Simulation summary

Calculations on Hf₂SnO (Fdd2) (under an applied pressure of 6 GPa) with MS-PBEl yield a density of states within about 0.2 eV of the Fermi energy of 0.266 states/eV per atom.
With r²SCAN, we obtain for Ni₃Ir (Pmm2) a net spin moment of 0.71 μB per atom.
Calculations on MgCuAu₆ (P4/mmm) with r²SCAN yield a first-neighbor distance r(Au–Au) of 2.85 Å, a shortest Cu–Au bond length of 2.85 Å and a shortest Mg–Au bond length of 2.88 Å.
Calculations on RaGaAlO₄ (P321) with r²SCAN yield an average Ra Bader charge of 1.68 e, an average Ga Bader charge of 1.92 e, an average Al Bader charge of 2.56 e and an average O Bader charge of -1.54 e.
With r²SCAN, we obtain for wolframite-type magnesium molybdate (P2/c) a calculated band gap of 2.91 eV. In the lab, MgMoO4 (C2/m) shows an optical gap of 4.97 eV (the energy at which the edge's Urbach tails converge, from 100 to 500 K, by optical absorption, on a single crystal).
With HSE06, we obtain for a Fᵢ-Mg_Si pair in alpha-quartz silicon dioxide (remark: Mg_Si–F_i(-1) can rearrange into a lower defect; Mg_Si–F_i can rearrange into a lower defect) a defect magnetic moment μ in the q = -1 state of 0 μB.
With r²SCAN, we obtain for the (001) KScSi surface (P4/nmm) an E_surf of 0.18 J/m2.
Calculations on Sc₂PtCuAl₄ (Amm2) with LDA (remark: doubtful: it includes the strain energy of another functional's geometry) yield a ΔEf of -0.73 eV atom⁻¹.